C17H15N3O4S [P-1], H vacancy, site 2i at 0.18 0.68 0.92 by HSE06 => (0/+) CTL above the VBM 0.23 eV, (0/+) CTL below the CBM 2.70 eV
lacunar spinel GaV₄S₈ [No. 216] by r²SCAN => average volume per atom 18 Å^3/atom; vs experiment: volume = 17.34 Å³/atom (diffraction)
Zr₂S₃Se [No. 164] by HSE06+D3(BJ) => calculated smallest valence-to-conduction band gap at the same k-point 1.271 eV, directionally averaged hole effective mass (harmonic mean) 0.509 m_e
La₂Mo₂C₃ [No. 12], (100)-plane biaxial strain: -1.5% by TM (remark: doubtful: the average over energy may be far from the value at the Fermi level itself, and can even change the other way) => density of states within about 0.2 eV of the Fermi energy 0.421 states/eV per atom